DFT results

When NbNBr₂ (Imm2) is calculated with r2SCAN+rVV10, the electron effective mass m* is 1.13 m₀. Measurements on Au (Fm-3m) at ambient pressure find a bulk modulus of 173.2 GPa (298 K, isothermal). When Au (Fm-3m) (at 4.5 GPa) is calculated with DFT-PBEsol, the B0 is 202 GPa. When BeCsH₃ (Pnma) is calculated with hybrid DFT (HSE06), the computed energy band gap is 5.29 eV. We ran DFT (r2SCAN) on Co₄Mn₂TiSi (P4/mmm) and found that its formation energy per atom is -0.41 eV atom⁻¹. When Si:Ga ([Ga] = 10^19 cm⁻³) grown at 700 °C is calculated with r2SCAN, the log10 of the p-type carrier density in 1/cm³ is 19.00, the acceptor level above the valence band maximum is 0.0398 eV, the log₁₀(solubility/cm⁻³) is 19.67 and the supersaturation of the dopant is -0.229 eV. When Y4SbP3 (Pm-3m) is calculated with PET-OMAD-S (machine-learned potential), the formation energy per atom is -1.48 eV atom⁻¹. When Li4Mn2Sb3 (Imm2) is calculated with DFT (r2SCAN), the D_calc is 4.11 g/cm3, the formation energy with respect to competing phases is 46 meV/atom, the cohesive energy per atom is 2.77 eV atom⁻¹ and the total density of states (TDOS) at EF is 0.24 per eV per atom. When Ta₄CeB₅ (Cmcm) is calculated with DFT-PBE, the D_calc is 11.82 g/cm3, the formation energy with respect to competing phases is 16 meV/atom, the cohesive energy per atom is 7.54 eV atom⁻¹ and the total density of states (TDOS) at EF is 0.46 per eV per atom. Measurements on CoLiO2 (R-3m) find a formation enthalpy of -679.6 kJ/mol (powder, 300 K). We ran DFT (r2SCAN) on layered CoLiO₂ and found that its formation energy per atom is -1.75 eV atom⁻¹. When OsPb₂CaO₆ (P2₁/c) is calculated with DFT (r2SCAN), the D_calc is 8.86 g/cm3, the formation energy with respect to competing phases is -13 meV/atom, the cohesive energy per atom is 4.95 eV atom⁻¹ and the total density of states (TDOS) at EF is 0.21 per eV per atom. We ran vdW-DF-cx on a sheet of rhombohedral CrCl3 (R-3) (2 layers) and found that its energy of cleavage is 0.33 J m⁻². When Cs2CeCl6 (Fm-3m) is calculated with r2SCAN+U, the total magnetic moment per atom is 0.00 μB/atom. We ran HSE06 with spin-orbit coupling on AgHg2Te2I (Cm) and found that its Eg (HSE06+SOC) is 0.29 eV, its HSE06 spin splitting at the valence band maximum is 36 meV, its linear spin-splitting coefficient at the valence band maximum (HSE06) is 1.73 eV Å, its Rashba contribution to the spin texture at the valence band edge (HSE06) is 85 %, its uniaxial share of the spin texture around the valence band maximum, calculated with HSE06 is 85 % and its overall weight of one spin axis in the VB-edge spin texture with the HSE06 hybrid functional is 70 %. When CuZr₄P (P4/mcc) is calculated with DFT (r2SCAN), the formation energy per atom is -0.62 eV atom⁻¹. When Cr₄SiB₄ (P4₂/mmc) (NM calculation) is calculated with DFT-PBE, the D_calc is 5.94 g/cm3, the cohesive energy per atom is 5.58 eV atom⁻¹ and the total density of states (TDOS) at EF is 0.60 per eV per atom. We ran DFT (r2SCAN) on Ru₄Ni₁₆Ti₃P₆ (I4mm) and found that its formation energy per atom is -0.56 eV atom⁻¹.